compound & space group & system & experimental value & theory & remark & result \\
\hline
RhCrZnO$_4$ & Imma & - & - & r2SCAN+U and HSE06 & - & static dielectric constant κ 9.3 \\
NiAl(110) on top of cubic GeTe(100) & - & - & - & r2SCAN+rVV10 & this method failed a lab check: work of separation & work of separation 1.33 J/m² \\
Ga$_2$Zn$_3$MgY$_6$ & Cm & - & - & DFT (PBEsol) & - & density of states N(E) averaged over approximately E$_F$ ± 0.4 eV 0.776 states/eV per atom; modulus of rigidity (Hill average) 35.72 GPa; aggregate Young's modulus Y (VRH) 90.50 GPa; highest zone-center phonon frequency of the computed cell 247.5 1/cm; E$_{mix}$ (ref. Y$_3$Zn$_2$Ga and Y$_3$Mg$_2$Ga, both P$\bar{3}$m1) -4.247 meV/atom; polycrystalline Poisson's ratio ν (Hill average) 0.267 \\
Zn$_{0.51}$Ge$_{0.3}$W$_{0.19}$O$_{1.68}$ glass & - & - & - & r2SCAN+rVV10 & a learned potential made the glass & harmonic heat capacity at 500 K 0.503 J/g·K; harmonic heat capacity at 600 K 0.521 J/g·K \\
SnCoY$_2$O$_6$ & P2$_1$/c & - & - & HSE06+D3 & - & calculated direct band gap 3.71 eV; crystallographic density D$_x$ 6.41 g/cm³ \\
TiHfP & P$\bar{6}$2m & - & - & r2SCAN meta-GGA & - & ΔH$_f$ -1.18 eV/atom \\
B31 NiSi & - & - & - & r2SCAN meta-GGA & - & RMS Fermi velocity v$_F$,rms 7.38 10⁵ m/s; a-axis plasma energy ħω_p 5.71 eV; unscreened plasma frequency along b 5.50 eV; ħω_p,c 5.01 eV \\
CdYCsSe$_3$ & Cmcm & - & optical gap 2.54 eV (for light along the 11.1 Å axis, at an unstated temperature, by optical absorption, on a single crystal) & HSE06 hybrid DFT & - & calculated bandgap 3.14 eV \\
Mn3Zn2N & P4132 & - & - & r2SCAN meta-GGA & - & V$_{zz}$(Mn) 3.87 ×10²¹ V/m²; asymmetry parameter of the electric field gradient at Mn 0.28; Mn quadrupolar coupling magnitude 30.8 MHz; highest Mn NQR frequency 9.11 MHz; V$_{zz}$(Zn) 0.78 ×10²¹ V/m²; asymmetry parameter of the electric field gradient at Zn 0.21 \\
SmTlS$_2$ & R$\bar{3}$m & for T = 300 K & - & r2SCAN+rVV10 & - & phonon frequency below which 50% of the heat is carried for a grain size of 100 nm 83 1/cm; phonon frequency below which 90% of the heat is carried for a grain size of 100 nm 187 1/cm \\
In$_4$AuAg & P$\bar{6}$m2 & - & - & DFT (PBEsol) & - & calculated bandgap 0.00 eV \\
MgCsRbBrCl$_3$ & I4mm & biaxial ε$_∥$ = +3%, (001) plane & - & DD-r2SCANH & - & calculated E$_g$^dir 7.819 eV \\
MoIn$_2$O$_6$ & P4$_2$/mnm & - & - & HSE06 hybrid DFT & - & phonon thermal conductivity in the direction of highest conductivity at room temperature from HSE06 Boltzmann transport calculations 5.99 W/m·K \\
Ag6InAl & P4/mmm & - & - & r2SCAN meta-GGA & - & density of states N(E) averaged over approximately E$_F$ ± 0.4 eV 0.292 states/eV per atom \\
KGdAuSe3 & Cmcm & - & - & r2SCAN+rVV10 & - & d ln M/d ln V 0.21; incompressibility K 26.8 GPa \\
Cs$_2$NaFeC$_6$N$_6$ & P2$_1$/c & - & - & r2SCAN meta-GGA & - & E$_{hull}$ 95 meV/atom; atomisation energy per atom 5.29 eV/atom; crystallographic density D$_x$ 2.64 g/cm³ \\